Within DFT (LDA), scheelite LuLiF<sub>4</sub> is found to have a volume of 10.8 Å³ per atom.

AgSeO4 (space group Pnma) was studied in DFT (r2SCAN), where its electron effective mass equals 3.90 electron masses.

Within r2SCAN+rVV10, Fm-3m VN(100) on Im-3m Cs(100) is found to have a work of separation of 0.53 J/m², a shortest distance across of 2.97 Å and a contact potential of 1.73 eV.

CrCu<sub>2</sub>O<sub>4</sub> (space group Fd-3m, #227) was studied in r2SCAN+U, where its density equals 5.75 g/cm³.

Within B1WC, InBPSb (space group R3m) (-0.5% uniaxial strain along [0001]) is found to have a calculated band gap of 1.21 eV.

Fe<sub>2</sub>MnSi (space group Fm-3m, #225) was studied in AM05, where its volume equals 10.5 Å³ per atom. As measured, it has a volume of 10.92 Å³/atom (diffraction).

Within DFT (r2SCAN), AlAgMg<sub>2</sub>Se<sub>4</sub> (space group I-42m, #121) (+2.4% biaxial strain in (001), no Poisson relaxation) is found to have a mean distance to the nearest neighbour of 2.508 Å, a shortest distance from Al to its first shell of neighbours of 2.420 Å and a longest distance from Al to its first shell of neighbours of 2.420 Å.

Bi<sub>2</sub>Ga<sub>4</sub>In<sub>5</sub> (space group C2/m, #12) was studied in DFT (r2SCAN), where its permittivity at 633 nm (ε1) equals -20 and its permittivity at 633 nm (ε2) equals 30.

NiCoMnSe3 (space group P21/m) was studied in r2SCAN+rVV10, where its elastic constant (C46) equals 13.0 GPa.

Within DFT (r2SCAN), Cu2GeS3 (space group Cmc21) is found to have a calculated smallest direct gap of 0.699 eV. When Cu2GeS3 (Cc) is measured, the band gap is 1.59 eV (exciton photoluminescence).

Mn2Al4Si5O18 (space group Cccm) was studied in r2SCAN+U, where its mean on site force constant (Mn) equals 145 N/m, its mean on site force constant (Al) equals 471 N/m, its mean on site force constant (Si) equals 768 N/m and its mean on site force constant (O) equals 358 N/m.

Within HSE06 + spin-orbit coupling, mobile electrons in tetragonal MoSrO<sub>4</sub> is found to have a Seebeck coefficient at 600 K (doping 1e+18 per cm³) of -717 μV/K, a Seebeck coefficient at 600 K (doping 1e+19 per cm³) of -519 μV/K, a Seebeck coefficient at 600 K (doping 1e+20 per cm³) of -324 μV/K and a Seebeck coefficient at 600 K (doping 1e+21 per cm³) of -149 μV/K.

Within DFT (r2SCAN), TaPd12Ga3 (space group P4/mmm) is found to have a plasma frequency of 3.22 eV, a rms Fermi velocity of 3.29 ×10⁵ m/s, a resistivity times mean free path of 17.9 ×10⁻¹⁶ Ω m², a lowest plasma frequency of 2.36 eV, a highest plasma frequency of 3.58 eV and a resistivity times mean free path along best axis of 15.5 ×10⁻¹⁶ Ω m².

Zn<sub>7</sub>Ti (space group R-3m, #166) was studied in DFT (r2SCAN), where its states at the Fermi level equals 0.39 per eV per atom.

Nb<sub>3</sub>B<sub>4</sub>(001) grown on monoclinic HfZrO<sub>4</sub>(001) [ferroelectric hafnia (100)] was studied in r2SCAN+rVV10 (remark: this method failed a lab check: work of separation), where its work of separation equals 2.59 J/m².

Within DFT (r2SCAN), In<sub>2</sub>ScF<sub>6</sub> (space group P-1, #2) is found to have a width of hyperbolic range of 2.51 eV and a mean interband ε2 from 800 to 2500 nm of 0.00.

Zn<sub>5</sub>Ca<sub>2</sub>Ge (space group Cmcm, #63) was studied in DFT (r2SCAN), where its permittivity at 633 nm (ε1) equals -3.1 and its permittivity at 633 nm (ε2) equals 17.

Within r2SCAN+rVV10, Ba3Sn2P4 (space group C2/c) is found to have a field gradient Vzz (Sn) of 12.6 ×10²¹ V/m² and a field gradient's asymmetry (Sn) of 0.94.

Within DFT (r2SCAN), SnHg<sub>3</sub>H<sub>4</sub> (space group P-1, #2) is found to have an electrons per atom (filled shells, H 1s) of 1.0 and a band centre from the Fermi level (filled shells, H 1s) of -7.53 eV.

Within optB88-vdW, ordered GaP<sub>0.4</sub>As<sub>0.6</sub> (space group R3m, #160) (lattice fixed to that of In<sub>5</sub>P<sub>2</sub>As<sub>3</sub>) is found to have a calculated band gap of 0.00 eV. Measurements on unstrained GaP0.4As0.6 (alloy, F-43m) find a band gap of 1.91 eV (300 K).

Y<sub>4</sub>PTeSe<sub>2</sub> (space group P2/m, #10) was studied in r2SCAN+rVV10, where its volume equals 24.8 Å³ per atom.

Within DFT (r2SCAN), the (100) surface plane of Zr<sub>2</sub>CsN<sub>3</sub> (space group I4/mmm, #139) is found to have a surface energy of 0.98 J/m².

ScY<sub>2</sub>Te (space group Amm2, #38) was studied in r2SCAN+rVV10, where its reflectance (450 nm) equals 38 %, its reflectance (550 nm) equals 53 %, its reflectance (633 nm) equals 56 % and its reflectance (650 nm) equals 55 %.

Within r2SCAN+rVV10, Ti<sub>2</sub>O<sub>7</sub>S (space group I4/mcm, #140) is found to have a calculated band gap of 1.85 eV.